Calculated properties

Within r2SCAN, the (130) surface plane of potassium bismuth copper sulfide KBi2CuS4 (Cmc2_1, orthorhombic) (terminated by Cu over K) is found to have a surface formation energy of 0.28 J m-2.

the Ca-Au compound Ca5Au3 (I4/mcm, tetragonal) was studied in r2SCAN, where its cell volume per atom equals 27.8 Å³/atom. In experiments on it, the volume is 27.83 Å³/atom (diffraction).

Within r²SCAN+rVV10, La4BiPS2 (P2/m) is found to have a K0 of 73 GPa.

Within r2SCAN, ordered In2.5Ga0.5F4 (I-4, tetragonal) is found to have a mean atoms-in-molecules (AIM) charge on In of 0.88 e, a mean atoms-in-molecules (AIM) charge on Ga of 2.11 e and a mean atoms-in-molecules (AIM) charge on F of -0.81 e.

Within r2SCAN, LuTa7O19 (P-6c2) is found to have a cohesive energy including spin-orbit coupling of 7.28 eV per atom.

Within r2SCAN, Sc4PtGeO (Cmcm, orthorhombic) is found to have a scandium 3d density of states at the Fermi energy per eV per scandium atom of 0.43, a platinum 5d density of states at the Fermi energy per eV per platinum atom of 0.089, a germanium 4s density of states at the Fermi energy per eV per germanium atom of 0.002, a germanium 4p density of states at the Fermi energy per eV per germanium atom of 0.075 and an oxygen 2p density of states at the Fermi energy per eV per oxygen atom of 0.019.

Within HSE06, Hf2RuTiO8 (Cmmm) (on the lattice of Hf2ZrTiO8) is found to have a mean distance to the closest neighbouring atom of 2.005 Å and a mean distance d_avg of the 6 nearest atoms from the Ru site of 2.032 Å.

ordered Ga0.75Al0.25P0.5As0.5 (Cm, monoclinic) was studied in PBEsol, where its max. Γ phonon freq. (computed cell) equals 426.8 cm-1.

Within r2SCAN, ordered PbSe0.5Te0.5 (P4/mmm, tetragonal) is found to have a cell volume per atom of 32.3 Å³/atom.

Within r²SCAN with HSE06 band edges, Si incorporated on the Sb sublattice (Si(Sb)) in double perovskite Sr2ScSbO6 (P2_1/c, monoclinic) (growth conditions most conducive to defect formation) (remark: further charges may be stable) is found to have a formation energy (EF = Eg/2) of 1.11 eV.

VCr3Se3S3 (P1) was studied in GW (G0W0@r²SCAN) (remark: not the ground state), where its calculated band gap Eg equals 0.86 eV.

CdSbS2Br (C2/m) was studied in r2SCAN, where its conduction-band Fröhlich electron–phonon coupling constant equals 1.98, its electron polaron binding energy Ep equals 45 meV, its electron-polaron mass m_pol equals 0.68 m₀, its hole Fröhlich coupling constant equals 3.38 and its h⁺ polaron binding energy equals 78 meV.